Simulation summary

[HSE06 hybrid DFT] LiAuAs2I8 (P-1): theoretical band gap = 2.3 eV
[DFT (PBE)] AgAlTe2 (I-42d): theoretical band gap = 1.0 eV; vs measured: band gap 2.2 eV (chalcopyrite)
[PBEsol, at 300 K with vibrations] CdTl3Bi (I4mm): volume at 300 K with vibrations by PBEsol = 28.79 Å³ per atom
[r2SCAN meta-GGA] tetragonal LiCu2PS4 (I-42m): density = 3.41 g/cm³, energy above competing phases = -8 meV/atom, cohesive energy = 3.69 eV/atom
[r2SCAN meta-GGA] tetragonal Fe2CuGe (P4/mmm): net moment = 0.0 μB/atom
[DFT (PBEsol)] trigonal RhIrBiSb (P3m1): net moment = 0.0 μB/atom
[DFT (PBE)] rhombohedral Ta2Re3 (R-3m): density of states within about 0.2 eV of the Fermi level = 0.624 states/eV per atom
[r2SCAN meta-GGA] NiSi5P3 (F222): volume = 18 Å³/atom
[revPBE] cubic AgCuSn (F-43m): lowest optical phonon at the zone centre (negative if imaginary) = 108.7 cm⁻¹
[r2SCAN meta-GGA] Hf6Nb2Ni2Al9 (P-6m2): energy of formation = -0.5 eV/atom
[r2SCAN+rVV10] orthorhombic Al4CrO5(OH)5 (Cmc21): net moment = 0.0 μB/atom
[TPSS] rock-salt calcium telluride (Fm-3m), -3% biaxial strain in the (111) plane: volume = 31 Å³/atom; vs measured: unstrained CaTe (Fm-3m): volume 31.93 Å³/atom (diffraction)
[HSE06 hybrid DFT] orthorhombic CsTlHfO3 (Cmcm): energy of formation = -2.3 eV/atom
[r2SCAN meta-GGA] rhombohedral LiNiRhCl6 (R3) (remark: the magnetic order is undecided): net moment = 0.2 μB/atom
[r2SCAN meta-GGA] rhombohedral Li3Tl2 (R-3m): energy of formation = -0.3 eV/atom
[DFT (PBEsol)] tetragonal Ti2Ag2Al (I4/mmm), wavelength: 300, thickness: 10: yellowness b* = 4, chroma C* = 5, share of sunlight that a flat surface absorbs = 37 %, transmittance of daylight through a film 10 nm thick = 16 %, width of the hyperbolic range of photon energy = 0.00 eV, contrast of the reflectance between polarisations at 300 nm = 3 points
[r2SCAN+U] orthorhombic FeCrF7 (Imma): largest altermagnetic splitting = 0.12 eV, mean altermagnetic splitting = 0.023 eV, lead of the best altermagnetic order over the best other = 3.0 meV per magnetic atom
[r2SCAN meta-GGA] monoclinic CsNaFe2O4 (P21): density = 4.20 g/cm³, energy above competing phases = 39 meV/atom, cohesive energy = 4.55 eV/atom
[r2SCAN+rVV10] triclinic BaGa2SiS6 (P1): density = 3.64 g/cm³, energy above competing phases = -18 meV/atom, cohesive energy = 4.40 eV/atom; vs measured: BaGa2SiS6 (trigonal, R3): density 3.622 g/cm³ (calculated from lattice parameters, X-ray)
[DFT (PBE)] monoclinic BaBOF3 (Cc): net moment = 0.0 μB/atom
[r2SCAN meta-GGA] MoSSe, 2D slab, two layers, turned 180°, S over Mo (remark: doubtful): electron affinity = 3.7 eV
[r2SCAN meta-GGA] rhombohedral HfMn2 (R-3m): net moment = 0.7 μB/atom
[r2SCAN+rVV10] hexagonal BaCl3 (P63/mmc) (remark: the magnetic order is undecided): net moment = 0.2 μB/atom
[r2SCAN meta-GGA] orthorhombic MgMnVTe3 (Amm2): largest atomic moment = 4.40 μB, magnetisation = 0.00 T, lead of parallel spins over the best other order = -102 meV per magnetic atom